Calculated properties

Calculations on Bi<sub>3</sub>Sr<sub>4</sub> (I-43d) with PBEsol, quasi-harmonic to first order, at constant pressure, with the electrons' part, if any yield a C<sub>p</sub> at 300 K (PBEsol) of 179.9 J/(mol K).
With PBEsol, quasi-harmonic to first order, at constant pressure, we obtain for Cu<sub>3</sub>RhYb<sub>2</sub> (R-3m) a C<sub>p</sub> at 300 K (PBEsol) of 151.8 J/(mol K).
With PBEsol, quasi-harmonic to first order, at constant pressure, with the electrons' part, if any, we obtain for SnLa<sub>2</sub>Te<sub>3</sub> (P4<sub>2</sub>/nmc) a C<sub>p</sub> at 300 K (PBEsol) of 150.6 J/(mol K).
With PBEsol, we obtain for c-boron phosphide (BP) an average linear thermal expansion coefficient at 300 K of 2.889 ppm/°C, a thermodynamic Grüneisen parameter γ<sub>th</sub> at 300 K of 0.697, a C<sub>p</sub> at 300 K of 29.38 J/(mol K) and an entropy at 298.15 K of 19.806 J/(mol K). As measured, it has a linear thermal expansion coefficient of 2.94 10⁻⁶/K (300 K, handbook value), a heat capacity of 29.6 J/(mol K) (cubic) and a standard entropy of 6.4 cal/(mol K) (cubic, 298 K).
Calculations on tungsten (W) with PBEsol yield an average linear thermal expansion coefficient at 300 K of 4.405 ppm/°C, a thermodynamic Grüneisen parameter γ<sub>th</sub> at 300 K of 1.696, a C<sub>p</sub> at 300 K of 24.19 J/(mol K) and an entropy at 298.15 K of 33.02 J/(mol K). Experimentally, it has a linear thermal expansion coefficient of 4.5 10⁻⁶/K (bcc, wire), a Grüneisen parameter of 1.62 (bcc, 298 K, from expansion, compressibility and heat capacity), a heat capacity of 24.6 J/(mol K) (298 K) and a standard entropy of 32.6 J/(mol K) (298.15 K, evaluated compilation).
Calculations on fcc lithium (Li) with PET-OMAD-S (machine-learned potential) yield an average linear thermal expansion coefficient at 300 K of 39.48 ppm/°C, a thermodynamic Grüneisen parameter γ<sub>th</sub> at 300 K of 0.857, a C<sub>p</sub> at 300 K of 23.30 J/(mol K) and an entropy at 298.15 K of 26.66 J/(mol K). In experiments on Li (Im-3m), the Grüneisen parameter is 0.9 (298 K) and the heat capacity is 25 J/(mol K) (273 to 373 K, mean over 0-100 C). In experiments on Li (bcc, Im-3m), the linear thermal expansion coefficient is 46 10⁻⁶/K (300 K) and the standard entropy is 28 J/(mol K) (298 K).
With PBEsol, we obtain for AlB2-type niobium diboride (NbB2) (P6/mmm) (pressurized to 2 GPa) a lowest ω<sub>opt</sub>(Γ) (< 0 if imaginary) of 441.1 cm-1, an average linear thermal expansion coefficient at 300 K of 5.415 ppm/°C, an α<sub>⊥c</sub>(300 K) of 2.885 ppm/°C, a c-axis coefficient of thermal expansion (CTE) at 300 K of 10.47 ppm/°C, a thermodynamic Grüneisen parameter γ<sub>th</sub> at 300 K of 1.686 and a C<sub>p</sub> at 300 K of 49.17 J/(mol K). Experimentally, NbB2 (P6/mmm) at ambient pressure has a linear thermal expansion coefficient of 8 10⁻⁶/K (300 to 1300 K), a linear thermal expansion coefficient of 5.51 10⁻⁶/K (polycrystal, in the basal plane, 298 to 1023 K, high-temperature X-ray diffraction) and a linear thermal expansion coefficient of 8.5 10⁻⁶/K (powder, along c, 300 K, high-temperature X-ray diffraction). Experimentally, NbB2 (hexagonal, P6/mmm) at ambient pressure has a heat capacity of 48 J/(mol K).
With r2SCAN+U, harmonic, we obtain for Al<sub>2</sub>VO<sub>8</sub>P (C2) a ratio of upper to lower edge of the lowest phonon band gap (r2SCAN+U, 1 if no gap) of 1.02, a phonon zero-point energy E<sub>ZP</sub> from r2SCAN with a Hubbard U correction of 93.2 meV/atom and a r2SCAN+U vibrational entropy S<sub>vib</sub> at 298 K of 211 J/(mol K).